First-principles data

optB86b-vdW gives NaCdP (No. 62) a volume per atom of 20.9 Å³/atom.
PET-OMat-S (machine-learned potential) predicts that Ta3HfC4 (P4/mmm) has a frequency of the lowest Γ-point optical mode (negative values denote imaginary frequencies) of 109.5 cm-1.
HSE (33% exact exchange) defect energies in mass action gives GaSb, doped with 10^19 cm⁻³ Zn, grown at 450 °C with anion share 0.5 (remark: an upper limit) a log₁₀(compensating charge density/cm⁻³) of 12.
DFT-PBE predicts that La4O4SeS (No. 12) has a volume per atom of 20.5 Å³/atom.
HSEsol predicts that K5Na3S4 (No. 111) has a volume per atom of 26.7 Å³/atom.
DFT-r2SCAN gives Sb2O2ICl (C2/m) a density of 4.61 g/cm3 and a crystal binding energy relative to isolated atoms of 3.32 eV atom⁻¹.
DFT-r2SCAN gives Na2Sr8Si3Bi2 (No. 166) a density of 3.64 g/cm3 and a crystal binding energy relative to isolated atoms of 2.94 eV atom⁻¹.
GW (G0W0 from PBE) predicts that rock-salt BaTe (Fm-3m) (at 2 GPa) has a calculated Eg (direct) of 2.672 eV.
DFT-r2SCAN gives CsSb(CO3)F2 (No. 4) a density of 3.87 g/cm3, an energy above the convex hull of competing phases of -6 meV per atom and a crystal binding energy relative to isolated atoms of 4.65 eV atom⁻¹.
DFT-r2SCAN gives Li2CaGe (No. 59) a formation energy per atom of -0.52 eV atom⁻¹.
SevenNet-l3i5 (machine-learned potential) gives the Mg2PCl (11-20) surface (No. 156) (film thickness 5.9 Å) a specific surface energy of 0.59 J/m2.
r²SCAN+U predicts that beta-CoSO4 has a net magnetization of 0.00 μB per atom.
DFT-PBEsol gives bcc Li a volume per atom of 20.1 Å³/atom. In experiments on it, the volume is 21.61 Å³/atom (293 K, diffraction).
DFT-PBEsol gives wurtzite ZnS (No. 186) (+0.75% biaxial strain parallel to (0001)) a frequency of the lowest Γ-point optical mode (negative values denote imaginary frequencies) of 69.12 cm-1, a mean κ_lat (T = 300 K) of 39.83 W/(m K), a κL perpendicular to c at 300 K of 39.85 W/(m K), a lattice thermal conductivity in the c direction at 300 K of 39.81 W/(m K) and an isotropic average of the lattice thermal conductivity tensor at 300 K in the absence of isotopic disorder of 45.03 W/(m K). In the lab, unstrained ZnS (F-43m) shows a thermal conductivity of 27 W/(m K) (m-ZnS grade). In the lab, unstrained ZnS (cubic, F-43m) shows a thermal conductivity of 0.27 W/(cm K), or 27 W/(m K) (300 K). In the lab, unstrained ZnS (wurtzite, P63mc) shows a thermal conductivity of 27 W/(m K) (in the basal plane).
r²SCAN+rVV10 predicts that V2F5 (No. 15) has a density of 3.84 g/cm3, an energy above the convex hull of competing phases of 42 meV per atom and a crystal binding energy relative to isolated atoms of 5.20 eV atom⁻¹.
DFT-r2SCAN gives TlNbO3 (No. 15) a volume per atom of 15.1 Å³/atom.
DFT-PBEsol predicts that B2 AuZn (Pm-3m) has a volume per atom of 15.3 Å³/atom. In experiments on it, the volume is 15.48 Å³/atom (diffraction).
DFT-r2SCAN predicts that Li3Ta2VO9 (P3c1) has a net magnetization of 0.00 μB per atom.
r²SCAN+rVV10 predicts that Cs4Bi5Se10 (No. 12) has a volume per atom of 34.5 Å³/atom.
DFT-PBEsol predicts that Na2Cd3Te4 (P-43m) has a frequency of the lowest Γ-point optical mode (negative values denote imaginary frequencies) of 38.26 cm-1.
DFT-PBE gives LiZnMn2Te4 (No. 82) a maximum magnetic moment on an individual atom of 4.08 Bohr magnetons, a saturation magnetization of 0.43 T, a Fermi-level spin polarization magnitude of 100 % and an energy gain of the FM state over the most stable alternative spin configuration of 19 meV per magnetic atom.
DFT-PBEsol predicts that epsilon-HfH2 (I4/mmm) (+0.8% biaxial strain in the (001) plane) has a relative change in the (001) interplanar spacing of -1.057 %.
DFT-PBEsol predicts that HoAgSb2 (P4/nmm) has a formation energy per atom of -0.65 eV atom⁻¹.
PBE+rVV10L gives 2H-SnS2 (remark: doubtful) a harmonic average of the effective mass of holes over crystal directions of 1.535 m0.